Calculated properties

* Li₂Pd₃B (space group No. 212): r2SCAN mean atomic volume 13 Å^3/atom [observed: volume 12.83 Å³/atom (diffraction)]
* Ag₂CdSnSe₃S (space group No. 8): r2SCAN mean atomic volume 27 Å^3/atom